the indium gallium aluminum phosphide InGa2AlP4 (No. 38) was studied in DFT-PBEsol, where its average volume per atom equals 21.5 Å^3/atom. Within r2SCAN+rVV10, ScAs3Se6 (C2/m) is found to have an average volume per atom of 24.5 Å^3/atom. bct Si (No. 139) (under 6 GPa) was studied in DFT-r2SCAN, where its average volume per atom equals 20.0 Å^3/atom. When Si (Fd-3m) at ambient pressure is measured, the volume is 20.02 Å³/atom (298 K, diffraction). Within optB88-vdW, BaZnO2 (Cmcm) is found to have an average volume per atom of 15.9 Å^3/atom. In experiments on BaZnO2 (P3121), the volume is 16.84 Å³/atom (diffraction). Within MACE-MPA-0 (machine-learned potential), Pd2In3 (P-3m1) is found to have an average volume per atom of 20.6 Å^3/atom. Within r2SCAN+U, CsNb2W6O24(NO2) (R3) is found to have an average volume per atom of 15.4 Å^3/atom. Within DFT-r2SCAN, the V-Pd-Cu compound VPd8Cu2 (No. 12) is found to have an average volume per atom of 14.2 Å^3/atom. Within DFT-r2SCAN, the copper palladium oxide CuPd3O6 (No. 65) is found to have an average volume per atom of 10.9 Å^3/atom. Within DFT-r2SCAN, Al3PAs2 (No. 119) is found to have an average volume per atom of 22.0 Å^3/atom. Within DFT-r2SCAN, the Fe-Ni compound Fe3Ni4 (No. 139) is found to have an average volume per atom of 11.1 Å^3/atom. the Pt-Co compound PtCo3 (No. 221) was studied in DFT-PBEsol, where its average volume per atom equals 11.7 Å^3/atom. the lithium plutonium chloride LiPu3Cl8 (No. 166) was studied in r2SCAN+rVV10, where its average volume per atom equals 25.5 Å^3/atom.